Computed values

Compound  Space group  System  Theory  Bulk modulus K [GPa]  experiment
wurtzite AlN  P63mc  -1% biaxial strain in the (0001) plane  GGA-PBEsol  214  AlN (wurtzite, P63mc): bulk modulus = 208 GPa (powder, high-pressure XRD)